HISS predicts that InO3Sn [P-31m] has a computed lowest direct bandgap of 3.282 eV.
HSE06 gives Ba2O6TaTl [Fm-3m] (under uniaxial strain of +1.6% in the [001] direction) a computed lowest direct bandgap of 4.226 eV, a strain energy Es of 1.899 meV atom⁻¹ and a σ_uniaxial (tensile > 0) of 2.513 GPa.
HISS gives the (100) surface of SrAgTeF [P4/nmm] (4.3 Å film) a computed lowest direct bandgap of 1.818 eV.
r²SCANh+SOC predicts that Ga2HfMgO6 [R3] (under uniaxial strain of -1.2% in the [11-20] direction) has a computed lowest direct bandgap of 5.312 eV.
AM05 gives AgBrO2Sr2 [R-3m] a computed lowest direct bandgap of 3.153 eV.
LDA gives CdMgS4Zn2 [R3m] (uniaxially strained by -3.6% along [11-20], zero transverse strain) a computed lowest direct bandgap of 1.760 eV.
r²SCAN+D3(BJ) gives a sheet of Sb4S3Se3 [Pmc21] (1 layer) a computed lowest direct bandgap of 1.513 eV. When Sb4S3Se3 (alloy, Pnma) is measured, the band gap is 1.33 eV (nanostructure, optical absorption).
r2SCAN gives AlInIr2Mg2Ti2 [P-4m2] a computed lowest direct bandgap of 1.119 eV.
r²SCAN+SOC gives Mg3CdSe2Te2 [R3m] a computed lowest direct bandgap of 1.463 eV.
HSE06+D3(BJ) predicts that HfZrPtS6 [P3m1] (+2.25% biaxial strain in the (0001) plane) has a computed lowest direct bandgap of 1.675 eV, a strain energy Es of 12.53 meV atom⁻¹ and a mean biaxial stress (tension positive) of 4.339 GPa.
LDA predicts that SrSn2Te3 [P-3m1] has a computed lowest direct bandgap of 0.642 eV.
HSE06+D3 predicts that Hf2PtSe3Te3 [Cm] (-0.8% uniaxial strain along [100]) has a computed lowest direct bandgap of 0.846 eV, a strain energy Es of 0.166 meV atom⁻¹ and a σ_uniaxial (tensile > 0) of -0.198 GPa.